First-principles data

crystal; space group; theory; result; experimental value
Ca2CoPdO5; #36; r2SCAN+U; "electron mass (along a) 0.49 m_e; electron mass (along c) 0.72 m_e"; -
Na3Dy2TmTe6; #12; r2SCAN+rVV10; "electron mass (along b) 0.39 m_e; electron mass (along a) 0.39 m_e; electron mass (normal to the ab plane) 0.63 m_e"; -
CsRbTe5; #8; r2SCAN+rVV10; "electron mass (at 23° from [101]) 0.092 m_e; electron mass (at 19° from [10−1]) 2.7 m_e; electron mass (along b) 3.3 m_e"; -
chalcopyrite CuInS2; #122; r²SCAN; "electron mass (in the ab plane) 0.097 m_e; electron mass (along c) 0.10 m_e"; electron mass = 0.16 m_e
Sn3O4; P21/c; r2SCAN+rVV10; "electron mass (along c) 0.29 m_e; electron mass (normal to the bc plane) 1.1 m_e; electron mass (along b) 1.1 m_e"; -
CsPHS3; #8; r2SCAN+rVV10; "electron mass (along b) 0.41 m_e; electron mass (at 7° from a) 0.45 m_e; electron mass (at 7° from the normal to the ab plane) 2.4 m_e"; -
Sr2Co3O8; #2; r2SCAN+U; "electron mass (at 23° from [10−1]) 17 m_e; electron mass (at 23° from the normal to the bc plane) 35 m_e"; -
Mn2Si2O7; #63; r2SCAN+U; "electron mass (along c) 1.5 m_e; electron mass (along b) 3.3 m_e; electron mass (along a) 4.5 m_e"; -
Tl2Mn3Br8; #12; r2SCAN+U+rVV10; "electron mass (at 11° from the normal to the bc plane) 3.4 m_e; electron mass (at 11° from c) 5.0 m_e; electron mass (along b) 7.4 m_e"; -
GaRhO3; #36; r2SCAN+rVV10; "electron mass (along a) 2.5 m_e; electron mass (along c) 4.1 m_e; electron mass (along b) 6.2 m_e"; -
Ba2Ca2Bi2S; #139; r2SCAN+rVV10; "electron mass (in the ab plane) 0.18 m_e; electron mass (along c) 1.3 m_e"; -
Nb3SeI6Br; #156; r2SCAN+rVV10; "electron mass (in the ab plane) 2.2 m_e; electron mass (along c) 0.76 m_e"; -